Within r2SCAN+rVV10, La2Ac3N4 [P-3m1] is found to have a V/N of 22.4 Å³/atom.

Sr3ReH7 [P63/mmc] was studied in DFT-r2SCAN, where its V/N equals 15.4 Å³/atom.

Within DFT-PBEsol, RbSrBi [P4/nmm] is found to have a V/N of 46.4 Å³/atom.

Within DFT-r2SCAN, AgLi2LaP2 [P-3m1] is found to have a V/N of 18.2 Å³/atom.

Within DFT-r2SCAN, LiV4Ru5 [P4/mmm] is found to have a V/N of 13.1 Å³/atom.

La4Pd12Si [Im-3m] was studied in DFT-r2SCAN, where its V/N equals 18.5 Å³/atom.

Mn3Co20B6 [Fm-3m] was studied in DFT-r2SCAN, where its V/N equals 9.8 Å³/atom.

Within MACE-MPA-0+D3(BJ) (machine-learned potential), Mo3WS4Se4 [Pm] is found to have a V/N of 19.1 Å³/atom.

Within optB86b-vdW, Al2Cu [Pmmm] is found to have a V/N of 14.6 Å³/atom. Experimentally, Al2Cu (I4/mcm) has a volume of 14.96 Å³/atom (diffraction).

Within DFT-r2SCAN, ordered Hf0.5Ti0.5As [P-3m1] is found to have a V/N of 18.6 Å³/atom.

Ti2Mn2Ru [R-3m] was studied in DFT-r2SCAN (remark: doubtful), where its V/N equals 14.8 Å³/atom.

GaAlBi2 [Fdd2] was studied in DFT-PBEsol, where its V/N equals 31.9 Å³/atom.

HfIrPtZn [F-43m] was studied in DFT-r2SCAN, where its V/N equals 15.9 Å³/atom.

Zr3Mo2Co2Si2 [P-6m2] was studied in DFT-r2SCAN, where its V/N equals 16.3 Å³/atom.

Within PET-OMAD-S (machine-learned potential), TaP [I41md] is found to have a V/N of 15.5 Å³/atom.

tetragonal ZrO2 (at 10 GPa) was studied in DFT-r2SCAN, where its V/N equals 10.8 Å³/atom. Experiment gives ZrO2 (P42/nmc) at ambient pressure a volume of 11.13 Å³/atom (diffraction).

Within DFT-HSE06, La2PtGa3 [Imm2] is found to have a V/N of 23.6 Å³/atom.

Within r2SCAN+rVV10, BaYMnSe4 [P-1] is found to have a V/N of 26.6 Å³/atom.

Within DFT-PBEsol, HfTiNi2Si2 [Amm2] (+3% biaxial strain in the (001) plane) is found to have a V/N of 14.5 Å³/atom.

Within DFT-r2SCAN, Hf [Amm2] is found to have a V/N of 22.7 Å³/atom. Measurements on Hf (P63/mmc) find a volume of 22.38 Å³/atom (diffraction).

Within r2SCAN+D3(BJ), ZrTi2S2Se4 [P3m1] is found to have a V/N of 22.2 Å³/atom.

Cd4OS3 [Pmn21] (+1.5% uniaxial strain along [100]) was studied in DFT-PBEsol, where its V/N equals 22.4 Å³/atom.

CaAg2SnBr6 [R-3] was studied in r2SCAN+rVV10, where its V/N equals 29.8 Å³/atom.

Within r2SCAN+D3(BJ)-ATM, Na2ZrCl6 [I4/m] is found to have a V/N of 26.4 Å³/atom.